Simulation summary

- V<sub>3</sub>NiS<sub>6</sub> (P-1): r²SCAN convex hull distance ΔE<sub>hull</sub> 36 meV atom⁻¹, crystal binding energy relative to isolated atoms 4.65 eV/atom, N(E<sub>F</sub>) 0.47 per eV per atom, band value of the electronic specific heat coefficient 11.0 mJ/(mol K²), density 4.02 g/cm^3
- SrBa<sub>2</sub>SeO<sub>6</sub> (Fm-3m): r2SCAN+rVV10, harmonic band-edge frequency ratio f<sub>upper</sub>/f<sub>lower</sub> of the first phononic bandgap calculated with r2SCAN (1 if no gap exists) 1.15, zero-point energy (r2SCAN) 59.1 meV atom⁻¹, phonon entropy at 298 K calculated with r2SCAN 238 J/(mol K), ω<sub>tilt</sub> of the octahedra in r2SCAN (< 0 if imaginary) 70 cm⁻¹
- Sc3GaO (C2/m): r²SCAN convex hull distance ΔE<sub>hull</sub> 85 meV atom⁻¹, crystal binding energy relative to isolated atoms 5.11 eV/atom, N(E<sub>F</sub>) 0.50 per eV per atom, band value of the electronic specific heat coefficient 5.85 mJ/(mol K²), density 4.08 g/cm^3
- tetragonal niobium oxyphosphate (NbO(PO4)): r2SCAN, harmonic, at constant volume C<sub>v</sub> (r2SCAN, harmonic, T = 298 K) 114.1 J/(mol K)
- W<sub>5</sub>V<sub>3</sub> (Im-3m): PBEsol+DMFT coefficient of the T-linear term in the electronic heat capacity 11.448 mJ/(mol K²)
- CuNiLa<sub>2</sub>Si<sub>4</sub> (Amm2), biaxial ε<sub>∥</sub> = -2.4%, (001) plane: PBEsol+DMFT coefficient of the T-linear term in the electronic heat capacity 5.056 mJ/(mol K²)
- RhCoTiGe (F-43m): r²SCAN convex hull distance ΔE<sub>hull</sub> 34 meV atom⁻¹, crystal binding energy relative to isolated atoms 5.32 eV/atom, N(E<sub>F</sub>) 0.13 per eV per atom, band value of the electronic specific heat coefficient 1.20 mJ/(mol K²), density 8.72 g/cm^3
- Cs5NpSe6 (C2/m): r2SCAN+rVV10 convex hull distance ΔE<sub>hull</sub> 117 meV atom⁻¹, crystal binding energy relative to isolated atoms 3.35 eV/atom, N(E<sub>F</sub>) 0.79 per eV per atom, band value of the electronic specific heat coefficient 22.2 mJ/(mol K²), density 4.73 g/cm^3, E<sub>form</sub> (SOC) -1.287 eV/atom
- terlinguaite (Hg<sub>2</sub>OCl): r²SCAN vib. entropy (50 K) 32.4 J/(mol K), vib. entropy (100 K) 70.4 J/(mol K), vib. entropy (200 K) 122.4 J/(mol K), vib. entropy (298 K) 157.6 J/(mol K), vib. entropy (600 K) 224.0 J/(mol K), vib. entropy (1000 K) 274.4 J/(mol K)
- SnY (Pnma): r²SCAN convex hull distance ΔE<sub>hull</sub> 13 meV atom⁻¹, crystal binding energy relative to isolated atoms 4.53 eV/atom, N(E<sub>F</sub>) 0.44 per eV per atom, band value of the electronic specific heat coefficient 2.08 mJ/(mol K²), density 6.26 g/cm^3, E<sub>form</sub> (SOC) -0.841 eV/atom
- Zn<sub>6</sub>Ag<sub>9</sub>Sr<sub>2</sub> (P6/mmm): r²SCAN convex hull distance ΔE<sub>hull</sub> 103 meV atom⁻¹, crystal binding energy relative to isolated atoms 2.33 eV/atom, N(E<sub>F</sub>) 0.32 per eV per atom, band value of the electronic specific heat coefficient 12.9 mJ/(mol K²), density 7.16 g/cm^3
- geikielite (magnesium titanate) (MgTiO3) (R-3): GGA-PBEsol average linear thermal expansion coefficient at 300 K 8.059 ppm/°C, mode-averaged Grüneisen parameter at T = 300 K 1.389, C<sub>P</sub>(T = 300 K) 92.90 J/(mol K), absolute entropy at 298.15 K 75.10 J/(mol K) [experimental value: linear thermal expansion coefficient = 9.2 10⁻⁶/K (313 to 673 K, commercial dielectric ceramic grade), heat capacity = 93.05 J/(mol K) (298.15 K, evaluated compilation), standard entropy = 74.65 J/(mol K) (298.15 K, adiabatic calorimetry)]
- Al<sub>2</sub>PdZr (P4/mmm): r²SCAN convex hull distance ΔE<sub>hull</sub> 66 meV atom⁻¹, crystal binding energy relative to isolated atoms 4.98 eV/atom, N(E<sub>F</sub>) 0.31 per eV per atom, band value of the electronic specific heat coefficient 2.92 mJ/(mol K²), density 6.29 g/cm^3
- La<sub>3</sub>CTe (P2<sub>1</sub>/m): r2SCAN+rVV10 convex hull distance ΔE<sub>hull</sub> 51 meV atom⁻¹, crystal binding energy relative to isolated atoms 5.40 eV/atom, N(E<sub>F</sub>) 0.51 per eV per atom, band value of the electronic specific heat coefficient 6.05 mJ/(mol K²), density 6.18 g/cm^3, E<sub>form</sub> (SOC) -0.823 eV/atom
- BeCu<sub>4</sub>Hf (R3m): r²SCAN convex hull distance ΔE<sub>hull</sub> 0.0 meV atom⁻¹, crystal binding energy relative to isolated atoms 4.47 eV/atom, N(E<sub>F</sub>) 0.07 per eV per atom, band value of the electronic specific heat coefficient 0.96 mJ/(mol K²), density 9.86 g/cm^3, E<sub>form</sub> (SOC) -0.184 eV/atom
- Zn<sub>2</sub>GeSiN<sub>4</sub> (P2<sub>1</sub>): r²SCAN vib. entropy (50 K) 4.8 J/(mol K), vib. entropy (100 K) 25.6 J/(mol K), vib. entropy (200 K) 75.2 J/(mol K), vib. entropy (298 K) 121.6 J/(mol K), vib. entropy (600 K) 232.0 J/(mol K), vib. entropy (1000 K) 325.6 J/(mol K)
- magnesium niobate (MgNb2O6) (P2<sub>1</sub>/c): r²SCAN C<sub>V</sub> at 50 K 17.1 J/(mol K), C<sub>V</sub> at 100 K 56.7 J/(mol K), C<sub>V</sub> at 200 K 126.9 J/(mol K), C<sub>V</sub> at 298 K 164.7 J/(mol K), C<sub>V</sub> at 600 K 205.2 J/(mol K), C<sub>V</sub> at 1000 K 216.9 J/(mol K)
- Ba3Sb2O (Pbam): r2SCAN+rVV10 vib. entropy (50 K) 50.4 J/(mol K), vib. entropy (100 K) 118.8 J/(mol K), vib. entropy (200 K) 208.2 J/(mol K), vib. entropy (298 K) 264.6 J/(mol K), vib. entropy (600 K) 367.2 J/(mol K), vib. entropy (1000 K) 443.4 J/(mol K)
- Cu$_6$TaNbSe$_8$ (#216): r²SCAN vib. entropy (50 K) 75 J/(mol K), vib. entropy (100 K) 214 J/(mol K), vib. entropy (200 K) 432 J/(mol K), vib. entropy (298 K) 579 J/(mol K), vib. entropy (600 K) 850 J/(mol K), vib. entropy (1000 K) 1053 J/(mol K)
- ScLaSb (P4/nmm): r2SCAN+rVV10 convex hull distance ΔE<sub>hull</sub> 7 meV atom⁻¹, crystal binding energy relative to isolated atoms 4.78 eV/atom, N(E<sub>F</sub>) 0.56 per eV per atom, band value of the electronic specific heat coefficient 3.96 mJ/(mol K²), density 5.96 g/cm^3, E<sub>form</sub> (SOC) -1.037 eV/atom
- Al<sub>2</sub>Pt<sub>2</sub>Co<sub>2</sub>MnTi (P-4m2): r²SCAN convex hull distance ΔE<sub>hull</sub> 0.0 meV atom⁻¹, crystal binding energy relative to isolated atoms 5.28 eV/atom, N(E<sub>F</sub>) 0.26 per eV per atom, band value of the electronic specific heat coefficient 4.88 mJ/(mol K²), density 10.1 g/cm^3, E<sub>form</sub> (SOC) -0.787 eV/atom
- Co<sub>2</sub>Mn<sub>2</sub>TiZr (Imm2), 1/1 superlattice: PBEsol+DMFT coefficient of the T-linear term in the electronic heat capacity 34.056 mJ/(mol K²)
- double perovskite OsSm<sub>2</sub>LiO<sub>6</sub>: r²SCAN C<sub>V</sub> at 50 K 34 J/(mol K), C<sub>V</sub> at 100 K 82 J/(mol K), C<sub>V</sub> at 200 K 157 J/(mol K), C<sub>V</sub> at 298 K 196 J/(mol K), C<sub>V</sub> at 600 K 233 J/(mol K), C<sub>V</sub> at 1000 K 243 J/(mol K)
- CrB-type YSi (Cmcm): a learned potential, quasi-harmonic to first order, at constant pressure, without any electrons' part, on a structure that the potential relaxed and DFT didn't MLIP-predicted specific heat at constant pressure at 300 K 46.0 J/(mol K)